{"formula": "LaNi₂Sc", "sg": "Amm2, #38", "xc": "PBEsol+DMFT", "largest screened d-shell local moment in the paramagnetic phase [μB]": 0.042, "largest instantaneous d-shell magnetic moment [μB]": 1.000, "quasiparticle mass enhancement factor m*/m_b": 1.107}
{"formula": "Pm-3m SrTl(111) on P63/mmc Ru(0001)", "xc": "r2SCAN+rVV10", "work per unit area to separate the interface into two free surfaces [J m⁻²]": 2.56, "shortest nearest-neighbor distance across the interface [angstrom]": 2.73, "work function of SrTl minus that of Ru [eV]": -1.56}
{"formula": "Nb₄O₅", "sg": "P4₂/nmc, #137", "xc": "r2SCAN", "mean atomic volume [Å3/atom]": 11.9, "experiment": "volume = 11.83 Å³/atom (diffraction)"}
{"formula": "Cd₄HgTe₅", "sg": "R3m, #160", "case": "[112̄0]–[0001] shear strain: +4.5%", "xc": "Stillinger-Weber (force field)", "remark": "without LO-TO splitting", "highest-frequency Γ mode without LO–TO splitting [cm⁻¹]": 204}
{"formula": "HZO", "sg": "P4̄m2, #115", "case": "self-trapped electron polaron", "xc": "r2SCAN", "trapping energy [eV]": 0.44, "level depth from the CBM (E_CBM − E) [eV]": 1.43, "distortion energy E_dist [eV]": 0.99, "hopping barrier [eV]": 0.10}
{"formula": "CeCs₄La₃S₈", "sg": "R3̄m, #166", "xc": "r2SCAN+rVV10", "V_zz(La) [×10²¹ V/m²]": 6.69, "La quadrupolar asymmetry parameter η_Q": 0.07, "size of the La NMR quadrupolar coupling C_Q [MHz]": 33.3, "highest NQR transition frequency for La [MHz]": 7.14}
{"formula": "AuPd₅Sr₈", "sg": "I4̄, #82", "xc": "r2SCAN", "formation energy from the elements [eV/atom]": -0.54}
{"formula": "AgCsS₃Th", "sg": "Cmcm, #63", "xc": "r2SCAN+rVV10", "average Bader charge of Cs [e]": 0.82, "average Bader charge of Ag [e]": 0.26, "average Bader charge of Th [e]": 2.34, "average Bader charge of S [e]": -1.14}
{"formula": "AgAu₄Ca₃", "sg": "P4/mmm, #123", "xc": "r2SCAN", "interband ε_2 at 3 eV": 4.5, "interband ε_2 at 5 eV": 4.4}
{"formula": "BaAu2SiSeS3", "sg": "P1", "xc": "r2SCAN+rVV10 and r2SCAN", "remark": "signs depend on the cell's orientation", "piezoelectric constant e31 [C/m²]": -0.04, "piezoelectric constant e32 [C/m²]": 0.02, "piezoelectric constant e33 [C/m²]": 0.01, "piezoelectric constant e34 [C/m²]": 0.01, "piezoelectric constant e35 [C/m²]": -0.17, "piezoelectric constant e36 [C/m²]": -0.03}
{"formula": "tellurium dioxide", "sg": "P3₂21, #154", "xc": "r2SCAN+rVV10", "density [g/cc]": 5.89, "E_hull (compound itself excluded from the hull) [meV atom⁻¹]": 28, "energy of cohesion [eV/atom]": 3.83, "experiment": "TeO2 (P41212): cohesive energy = 3.57 eV per atom (heats of formation); TeO2 (tetragonal 422, P41212): density = 5990 kg/m³"}
{"formula": "Al₂MnS₂Se₂", "sg": "C2, #5", "xc": "r2SCAN", "constant-volume specific heat capacity at 298 K [J/(g K)]": 0.466}
{"formula": "Ge₃₃Te₄₀Se₂₇ glass", "xc": "r2SCAN+rVV10", "remark": "a learned potential made the glass; this method failed its lab check; its conductivities tend to be low", "Allen–Feldman thermal conductivity κ_AF at 300 K [W/(m·K)]": 0.132, "thermal diffusivity α at 300 K [mm²/s]": 0.107}
{"formula": "CdF₆MgRb₂", "sg": "Fm3̄m, #225", "xc": "SevenNet-l3i5 (machine-learned potential)", "lowest optical phonon frequency at Γ (imaginary shown as negative) [cm⁻¹]": 69.85}
{"formula": "Cu₄ScTi(110) surface", "sg": "P4/mmm, #123", "case": "top layer Cu4ScTi, then Cu4ScTi", "xc": "r2SCAN", "tensile surface stress τ averaged over in-plane directions [N/m]": 2.3}
{"formula": "CrMo₃TaZr", "sg": "R3m, #160", "xc": "HISS", "elastic tensor component C44 [GPa]": 70.84, "Poisson's ratio (Voigt–Reuss–Hill average)": 0.344, "longitudinal sound velocity v_l (polycrystalline) [km s⁻¹]": 5.829, "polycrystalline shear wave velocity [km s⁻¹]": 2.840, "Debye temperature from elastic constants [K]": 372.8}
{"formula": "MnRuNiGa", "sg": "I-4m2", "xc": "PBEsol", "average DOS within approximately ±0.4 eV of the Fermi level [states/eV per atom]": 0.701, "spin polarization near the Fermi level [%]": 53.09, "maximum local spin moment [μB]": 3.138}
{"formula": "CeI₆V", "sg": "P3̄1m, #162", "xc": "r2SCAN+U+rVV10", "mean energy of the filled iodine 5p states measured from the valence band edge [eV]": -1.81}
{"formula": "ZrNbMoIr", "sg": "F-43m", "xc": "r2SCAN", "Re(ε) at 633 nm": 14, "imaginary part of the relative permittivity at 633 nm": 33}
{"formula": "Cu₂KP₂Y", "sg": "P3̄m1, #164", "xc": "r2SCAN", "interband ε_2 at 3 eV": 8.1, "interband ε_2 at 5 eV": 6.4}
{"formula": "Ba₂HfO₆Sn", "sg": "Fm3̄m, #225", "xc": "HSE06", "computed E_g [eV]": 5.83}
{"formula": "Al₆La₄O₁₅", "sg": "C2/c, #15", "xc": "r2SCAN", "rigidity modulus [GPa]": 33, "modulus of elasticity [GPa]": 87}
{"formula": "AgSSc₂", "sg": "Cmcm, #63", "xc": "r2SCAN", "elastic constant C11 [GPa]": 129, "elastic constant C12 [GPa]": 55.9, "elastic constant C13 [GPa]": 85.1, "elastic constant C22 [GPa]": 162, "elastic constant C23 [GPa]": 70.6, "elastic constant C33 [GPa]": 133}
{"formula": "ClCr₂ISe₂", "sg": "Pmm2, #25", "xc": "r2SCAN+rVV10", "overall nucleus-to-nucleus thickness of the 2D sheet [angstrom]": 5.71, "bulk interlayer spacing [angstrom]": 7.97, "closest interlayer contact distance [angstrom]": 3.86}